DFT results

Compound	Space group	System	lab value	Theory	Remark	Result
Ga-substituted Cu9In4 (3 of 16 In sites)	-	-	-	DFT (r2SCAN)	-	relative volume of formation -9.58 %; heat of formation (ΔH_form) -0.0449 eV/atom; reaction energy for formation from competing phases 0.0077 eV/atom
RuB	P63/mmc	(10-10) surface, 4.9 Å film	-	PBEsol+DMFT	-	γ 2.900 mJ/(mol K²)
AgRh2Y5	#140	-	-	DFT (r2SCAN)	-	energy above the ground-state hull 5 meV/atom; E_coh per atom 4.87 eV atom⁻¹; Fermi-level density of states 0.65 per eV per atom; Sommerfeld parameter γ from the bare DOS at EF 12.16 mJ/(mol K²); D_calc 6.33 g/cc
Al2GaPdIr2Ti3	#38	-	-	DFT (r2SCAN)	-	energy above the ground-state hull 29 meV/atom; E_coh per atom 5.58 eV atom⁻¹; Fermi-level density of states 0.23 per eV per atom; Sommerfeld parameter γ from the bare DOS at EF 4.77 mJ/(mol K²); D_calc 9.20 g/cc; heat of formation with spin-orbit effects included -0.863 eV atom⁻¹
FeMoV4	#123	-	-	DFT (r2SCAN)	-	energy above the ground-state hull 0.0 meV/atom; E_coh per atom 4.93 eV atom⁻¹; Fermi-level density of states 0.61 per eV per atom; Sommerfeld parameter γ from the bare DOS at EF 8.70 mJ/(mol K²); D_calc 7.37 g/cc
Zn5CuSr6	#65	-	-	DFT (r2SCAN)	-	energy above the ground-state hull 68 meV/atom; E_coh per atom 1.95 eV atom⁻¹; Fermi-level density of states 0.65 per eV per atom; Sommerfeld parameter γ from the bare DOS at EF 18.4 mJ/(mol K²); D_calc 4.40 g/cc
Zr2Ni3RhSi4	P-4m2	-	-	DFT (r2SCAN)	-	energy above the ground-state hull 10 meV/atom; E_coh per atom 5.83 eV atom⁻¹; Fermi-level density of states 0.26 per eV per atom; Sommerfeld parameter γ from the bare DOS at EF 6.2 mJ/(mol K²); D_calc 6.85 g/cc
FePt2Zn	Pmmm	-	-	DFT (r2SCAN)	-	energy above the ground-state hull 12 meV/atom; E_coh per atom 4.85 eV atom⁻¹; Fermi-level density of states 0.38 per eV per atom; Sommerfeld parameter γ from the bare DOS at EF 3.60 mJ/(mol K²); D_calc 15.07 g/cc; heat of formation with spin-orbit effects included -0.451 eV atom⁻¹
Ir2NdSi2	#139	-	-	DFT (r2SCAN)	4f levels left out	energy above the ground-state hull 0.0 meV/atom; Fermi-level density of states 0.39 per eV per atom; Sommerfeld parameter γ from the bare DOS at EF 4.60 mJ/(mol K²); D_calc 11.38 g/cc; heat of formation with spin-orbit effects included -1.129 eV atom⁻¹
Al5Co4Si3	#215	-	-	PET-OMAD-S (machine-learned potential)	-	linear CTE α_avg (300 K) 10.25 10⁻⁶/K; Grüneisen coefficient at a temperature of 300 K 1.633; Cp at 300 K 267.4 J/(mol K); 298.15 K entropy 284.8 J/(mol K)
divanadium phosphide (V2P)	#189	-	-	DFT (r2SCAN)	-	energy above the ground-state hull 25 meV/atom; E_coh per atom 5.09 eV atom⁻¹; Fermi-level density of states 0.35 per eV per atom; Sommerfeld parameter γ from the bare DOS at EF 2.46 mJ/(mol K²); D_calc 5.90 g/cc
CsCl-type LaTl	Pm-3m	-	-	DFT (r2SCAN)	-	vibrational contribution to the entropy at 50 K 31.0 J/(mol K); vibrational contribution to the entropy at 100 K 59.8 J/(mol K); vibrational contribution to the entropy at 200 K 92.6 J/(mol K); vibrational contribution to the entropy at 298 K 112.2 J/(mol K); vibrational contribution to the entropy at 600 K 147.0 J/(mol K); vibrational contribution to the entropy at 1000 K 172.4 J/(mol K)
CaMg14Ti	Pm	-	-	DFT (r2SCAN)	-	energy above the ground-state hull 86 meV/atom; E_coh per atom 1.86 eV atom⁻¹; Fermi-level density of states 0.39 per eV per atom; Sommerfeld parameter γ from the bare DOS at EF 14.9 mJ/(mol K²); D_calc 1.91 g/cc
indium vanadate (InVO4)	#4	-	-	r²SCAN, harmonic	-	edge wavenumber ratio ν_high/ν_low for the first gap in the r2SCAN lattice vibration spectrum (1 in the absence of a gap) 1.18; ZPVE (r²SCAN) 71.8 meV/atom; S_vib(298 K, r2SCAN) 107.4 J/(mol K)
Ta2MnNi9	P4/mmm	-	-	DFT (r2SCAN)	-	energy above the ground-state hull 26 meV/atom; E_coh per atom 5.35 eV atom⁻¹; Fermi-level density of states 0.17 per eV per atom; Sommerfeld parameter γ from the bare DOS at EF 4.7 mJ/(mol K²); D_calc 11.1 g/cc; heat of formation with spin-orbit effects included -0.273 eV atom⁻¹
HfNbSn	I4mm	-	-	DFT (r2SCAN)	-	energy above the ground-state hull 94 meV/atom; E_coh per atom 5.61 eV atom⁻¹; Fermi-level density of states 0.51 per eV per atom; Sommerfeld parameter γ from the bare DOS at EF 3.63 mJ/(mol K²); D_calc 10.6 g/cc; heat of formation with spin-orbit effects included -0.259 eV atom⁻¹
cesium bromide (CsBr)	#160	-	CsBr (Pm-3m): standard entropy = 113.1 J/(mol K) (298.15 K, evaluated compilation)	DFT (r2SCAN)	-	298.15 K entropy 116.50 J/(mol K)
Au5RhMg6	#65	-	-	DFT (r2SCAN)	-	energy above the ground-state hull 13 meV/atom; E_coh per atom 3.33 eV atom⁻¹; Fermi-level density of states 0.31 per eV per atom; Sommerfeld parameter γ from the bare DOS at EF 8.9 mJ/(mol K²); D_calc 10.06 g/cc; heat of formation with spin-orbit effects included -0.598 eV atom⁻¹
Ni4FeV	#65	-	-	PBEsol+DMFT	-	γ 36.036 mJ/(mol K²)
Zn3Ti3N	#227	-	-	DFT (r2SCAN)	-	vibrational contribution to the entropy at 50 K 9.1 J/(mol K); vibrational contribution to the entropy at 100 K 44.8 J/(mol K); vibrational contribution to the entropy at 200 K 121.1 J/(mol K); vibrational contribution to the entropy at 298 K 178.5 J/(mol K); vibrational contribution to the entropy at 600 K 291.9 J/(mol K); vibrational contribution to the entropy at 1000 K 379.4 J/(mol K)
Au4AgCu5	#123	-	-	DFT (r2SCAN)	-	energy above the ground-state hull 35 meV/atom; E_coh per atom 3.62 eV atom⁻¹; Fermi-level density of states 0.28 per eV per atom; Sommerfeld parameter γ from the bare DOS at EF 6.6 mJ/(mol K²); D_calc 13.89 g/cc; heat of formation with spin-orbit effects included -0.031 eV atom⁻¹
chromium tetraboride (CrB4)	#71	-	CrB4 (orthorhombic, Pnnm): density = 4.25 g/cm³	DFT (r2SCAN)	-	energy above the ground-state hull 9 meV/atom; E_coh per atom 5.91 eV atom⁻¹; Fermi-level density of states 0.09 per eV per atom; Sommerfeld parameter γ from the bare DOS at EF 1.00 mJ/(mol K²); D_calc 4.30 g/cc
CuSc2Tm	#62	-	-	DFT (r2SCAN)	-	energy above the ground-state hull 36 meV/atom; Fermi-level density of states 0.79 per eV per atom; Sommerfeld parameter γ from the bare DOS at EF 7.48 mJ/(mol K²); D_calc 5.97 g/cc
RuSnCaO6	#163	-	-	DFT (r2SCAN)	-	vibrational contribution to the entropy at 50 K 13.5 J/(mol K); vibrational contribution to the entropy at 100 K 45.9 J/(mol K); vibrational contribution to the entropy at 200 K 117.0 J/(mol K); vibrational contribution to the entropy at 298 K 180.0 J/(mol K); vibrational contribution to the entropy at 600 K 315.0 J/(mol K); vibrational contribution to the entropy at 1000 K 424.8 J/(mol K)
Mg2Sn9O13	C2/m	-	-	DFT (r2SCAN)	-	energy above the ground-state hull 120 meV/atom; E_coh per atom 4.57 eV atom⁻¹; Fermi-level density of states 0.04 per eV per atom; Sommerfeld parameter γ from the bare DOS at EF 2.4 mJ/(mol K²); D_calc 6.05 g/cc; heat of formation with spin-orbit effects included -1.656 eV atom⁻¹
Rh4AuMg3	Cmmm	-	-	PBEsol+DMFT	-	γ 25.592 mJ/(mol K²)
IrPtSb4	P21/c	-	-	DFT (r2SCAN)	-	energy above the ground-state hull 59 meV/atom; E_coh per atom 4.25 eV atom⁻¹; Fermi-level density of states 0.58 per eV per atom; Sommerfeld parameter γ from the bare DOS at EF 8.16 mJ/(mol K²); D_calc 10.69 g/cc; heat of formation with spin-orbit effects included -0.413 eV atom⁻¹
WNbB2	#38	-	-	PBEsol+DMFT	-	γ 3.912 mJ/(mol K²)
CaCu4Au8	I4/mmm	-	-	DFT (r2SCAN)	-	energy above the ground-state hull 0.0 meV/atom; E_coh per atom 3.71 eV atom⁻¹; Fermi-level density of states 0.26 per eV per atom; Sommerfeld parameter γ from the bare DOS at EF 7.9 mJ/(mol K²); D_calc 14.31 g/cc; heat of formation with spin-orbit effects included -0.251 eV atom⁻¹
ZnAg2Ba3	#62	-	-	DFT (r2SCAN)	-	energy above the ground-state hull 26 meV/atom; E_coh per atom 2.44 eV atom⁻¹; Fermi-level density of states 0.76 per eV per atom; Sommerfeld parameter γ from the bare DOS at EF 10.74 mJ/(mol K²); D_calc 5.22 g/cc
FrHgSn	Cm	-	-	DFT (r2SCAN)	-	energy above the ground-state hull 34 meV/atom; Fermi-level density of states 0.32 per eV per atom; Sommerfeld parameter γ from the bare DOS at EF 2.22 mJ/(mol K²); D_calc 7.43 g/cc; heat of formation with spin-orbit effects included -0.265 eV atom⁻¹
V3PdPt12	P4/mmm	-	-	DFT (r2SCAN)	-	energy above the ground-state hull 3 meV/atom; E_coh per atom 5.82 eV atom⁻¹; Fermi-level density of states 1.00 per eV per atom; Sommerfeld parameter γ from the bare DOS at EF 37.8 mJ/(mol K²); D_calc 18.16 g/cc; heat of formation with spin-orbit effects included -0.410 eV atom⁻¹